First-principles data

crystal & symmetry & system & lab value & theory & remark & result \\
\hline
AlGa$_{2}$N$_{4}$Sc & P$\bar{4}$2m & -1.6% biaxial strain in the (100) plane & - & DFT (PBEsol) & - & computed E$_{gap}$ 2.6 eV \\
PS$_{4}$Y & P$\bar{1}$ & - & - & r²SCAN+rVV10 and r²SCAN & - & frequency ω of the strongest infrared-active mode 604 cm⁻¹; IR intensity of the most intense mode 469 km/mol; ΣI_IR 1942 km/mol; frequency of the highest polar LO mode 633 cm⁻¹ \\
C$_{14}$H$_{15}$N$_{5}$O$_{4}$ & P$\bar{1}$ & - & - & r²SCAN+rVV10 shifted to the HSE06 gap & - & refractive index at 589 nm in a direction 36° from the a axis 1.65; RI (λ = 589 nm, close to the ac-plane normal) 1.82; principal refractive index at 589 nm (axis inclined 38° to c) 2.30 \\
ordered Mg$_{0.5}$Cd$_{0.5}$Te & I$\bar{4}$2d & $\mathrm{V_{Cd}}^{×}$, Cd-rich & - & r²SCAN+rVV10 & - & formation energy before relaxation 3.51 eV; total magnetic moment change ΔM 2 Bohr magnetons \\
Ga$_{4}$P$_{4}$SZn & R3m & +1% biaxial strain in the (11-20) plane & - & DFT (PBEsol) & - & E$_{strained}$ − E$_{unstrained}$ 2.183 meV atom⁻¹; half-trace of the in-plane stress tensor (compression negative) 1.732 GPa \\
GeO$_{6}$Re$_{2}$ & P$\bar{3}$1m & - & - & DFT (r2SCAN) & - & net magnetic moment μ 0.0 μB per atom \\
BiInS$_{2}$ & C2/c & - & - & mBEEF & - & DOS within ~0.2 eV of E$_{F}$ 0.151 states/eV per atom \\
SrGaAlTe4 & P4/nbm & - & - & r²SCAN+rVV10 & - & elastic stiffness C11 42.3 GPa; elastic stiffness C12 20.8 GPa; elastic stiffness C13 15.8 GPa; elastic stiffness C33 74.4 GPa; elastic stiffness C44 18.7 GPa; elastic stiffness C66 19.0 GPa \\
Ir$_{2}$MgSc$_{8}$ & C2/m & - & - & DFT (r2SCAN) & - & N(E$_{F}$) 0.85 per eV per atom \\
Pb2O3 & P21/c & F on O's site, site 4e at 0.37 0.13 0.76 & - & r²SCAN with HSE06 band edges & further charges may be stable & (+/-) level relative to the valence band maximum 1.50 eV; (+/-) level's depth below the conduction band minimum 0.49 eV \\
HfO$_{3}$Pb & R3m & - & - & DFT (PBEsol) & - & frequency of the lowest Γ-point optical mode (negative values denote imaginary frequencies) 69.84 cm⁻¹ \\
MgPdY & P$\bar{6}$2m & $\mathrm{V_{Y}}^{×}$, Y-rich & - & DFT (r2SCAN) & - & formation energy before relaxation 2.84 eV \\
AlCaGe$_{2}$Zn & P3m1 & spin-orbit: if heavy & - & isotropic Eliashberg theory in r²SCAN & - & T$_{c}$ (isotropic Migdal–Eliashberg) 0.2 K \\
TeZn & P6$_{3}$mc & $\mathrm{Zn_{Te}}$, site 2b at 1/3 2/3 0.22 & - & r²SCAN+rVV10 with HSE06 band edges & - & number of unpaired electrons in the +2 charge state 0.00; number of unpaired electrons in the +1 charge state 1; number of unpaired electrons in the 0 charge state 0.00; number of unpaired electrons in the -1 charge state 1; number of unpaired electrons in the -2 charge state 0.00 \\
Ni$_{2}$P$_{2}$YZr & P6$_{3}$/mmc & - & - & DFT (r2SCAN) & - & resistivity–mean free path product along the worst axis 36.7 ×10⁻¹⁶ Ω m² \\
Ga12TeS11 & P31m & - & - & HSE06+D3 & - & computed band gap in the presence of spin-orbit coupling 2.07 eV; density 4.22 g/cm^3; formation energy with respect to competing phases 13 meV atom⁻¹ \\
KO & Cmce & - & - & DFT (r2SCAN) & - & electron effective mass 1.01 m_0 \\
Co$_{2}$Mn & Fd$\bar{3}$m & $\mathrm{Fe_{Mn}}$, 1 in 8 & - & DFT-LDA & - & DOS within ~0.4 eV of E$_{F}$ 1.470 states/eV per atom; spin polarization near E$_{F}$ -17.62 %; cell spin magnetic moment 48.17 Bohr magnetons; maximum spin magnetic moment on a single atom 3.223 Bohr magnetons \\
CuPd$_{3}$Sb$_{4}$Sr$_{2}$ & P$\bar{4}$m2 & - & - & DFT (r2SCAN) & - & width of the photon-energy range with hyperbolic dispersion 0.00 eV; average interband contribution to Im(ε) in the 800–2500 nm range 30 \\
Ti2IrCo & R-3m & - & - & PBEsol+DMFT & - & largest long-lived d-shell local moment in the paramagnetic state 0.849 Bohr magnetons; maximum instantaneous local moment of a d shell 1.600 Bohr magnetons; quasi-particle mass in units of the bare band mass 2.151 \\
Al$_{5}$BO$_{9}$ & Cmc2$_{1}$ & p-type carriers & - & r²SCAN+SOC & The holes are so heavy that they may hop rather than move in bands, which the calculation assumes & maximum power factor divided by relaxation time at 300 K 7.4 ×10¹⁰ W/(m K² s); maximum power factor divided by relaxation time at 600 K 8.5 ×10¹⁰ W/(m K² s); maximum power factor divided by relaxation time at 900 K 8.8 ×10¹⁰ W/(m K² s) \\
CuHfN$_{2}$ & I4$_{1}$/amd & - & - & PET-MAD-S 1.6 (machine-learned potential) & - & frequency of the lowest Γ-point optical mode (negative values denote imaginary frequencies) 77.25 cm⁻¹ \\
Si-I & - & $\mathrm{B_{Si}}$-$\mathrm{F_{i}}$ pair & - & hybrid DFT (HSE06) & - & association energy for $\mathrm{B_{Si}}$′ + $\mathrm{F_{i}}^{•}$ ⇌ ($\mathrm{B_{Si}}$-$\mathrm{F_{i}}$)$^{×}$ (positive if bound) 0.64 eV \\
MgNb2O6 & Pbcn & - & formation enthalpy = -2576 kJ/mol (powder, DSC heat of reaction of MgO with Nb2O5) & DFT (r2SCAN) & - & enthalpy of formation -3.0 eV per atom \\
S$_{6}$Sb$_{3}$Y & P2$_{1}$/m & at 300 K & - & r²SCAN+rVV10 & - & 50% quantile of the κ$_{L}$-weighted phonon frequency distribution 36 cm⁻¹; 90% quantile of the κ$_{L}$-weighted phonon frequency distribution 104 cm⁻¹ \\
a-O$_{66.67}$Ge$_{33.33}$ & - & $\mathrm{Cu_{Ge}}$, mean over sites & - & hybrid DFT (HSE06) & this method missed its lab check; a learned potential made the glass & vertical (Franck–Condon) 0 → -1 transition level above the VBM 4.17 eV; vertical transition level (0 → -1), depth below the conduction band minimum 1.06 eV; vertical (Franck–Condon) -1 → 0 transition level above the VBM 0.88 eV; vertical transition level (-1 → 0), depth below the conduction band minimum 4.35 eV; vertical (Franck–Condon) -1 → -2 transition level above the VBM 5.16 eV; vertical transition level (-1 → -2), depth below the conduction band minimum 0.07 eV \\
YCr$_{4}$Cm$_{3}$O$_{12}$ & Pm & - & - & hybrid DFT (HSE06) & - & computed smallest direct band-gap energy E$_{g}$,dir 4.37 eV; computed band gap in the presence of spin-orbit coupling 4.14 eV \\
Hf$_{2}$MgNa$_{2}$S$_{6}$ & C2/m & - & - & DFT (r2SCAN) & - & elastic stiffness C46 4.3 GPa \\
O$_{8}$PtSn$_{3}$ & P2/m & - & - & DFT (r2SCAN) & - & enthalpy of formation -1.5 eV per atom \\
Ba$_{2}$Se$_{3}$Sr$_{2}$Te & Pmmm & - & - & MACE-MPA-0 (machine-learned potential) & - & polycrystalline shear wave velocity 2.246 km/s; Θ$_{D}$ (elastic) 224.1 K \\
O$_{2}$Pu$_{2}$Se & P$\bar{3}$m1 & - & - & DFT (PBEsol) & - & mean atomic volume 17 A^3/atom \\
AgLa$_{2}$Mg & P4/mmm & - & - & DFT (r2SCAN) & - & width of the photon-energy range with hyperbolic dispersion 0.00 eV; average interband contribution to Im(ε) in the 800–2500 nm range 34 \\